First-principles data

Compound & Symmetry & Case & Functional & Volume [Å³/atom] & observed \\
\hline
monoclinic Zn2Ba3O5 & C2/c & - & r²SCAN & 17.7 & - \\
tetragonal PtPd5Fe2 & I4/mmm & - & SevenNet-l3i5 (machine-learned potential) & 14.8 & - \\
B1 titanium monoxide & - & - & GGA-PBEsol & 9.4 & volume 9.89 Å³/atom (diffraction) \\
Ca8Zn6CdIn & Cmmm & - & r²SCAN & 25.4 & - \\
orthorhombic CuVZr & Imma & - & GGA-PBEsol & 15.4 & - \\
tetragonal CoRu3WSi5 & P4mm & - & r²SCAN+rVV10 & 12.2 & - \\
trigonal Mn4WTi & P-3m1 & - & HSE03 & 12.0 & - \\
Zr4Cu3 & I4/mmm & - & SOGGA & 17.5 & - \\
tetragonal CuFeYGe2 & I-4m2 & - & r²SCAN & 16.8 & - \\
orthorhombic Ag2Ca3 & Immm & - & HISS & 30.8 & - \\
cubic ScY3O & Pm-3m & - & r²SCAN & 23.5 & - \\
triclinic C20H14F4O4 & P-1 & under 1 GPa & r²SCAN+D3(BJ) & 9.2 & C20H14F4O4 (P-1) at ambient pressure: volume 10.13 Å³/atom (203 K, diffraction) \\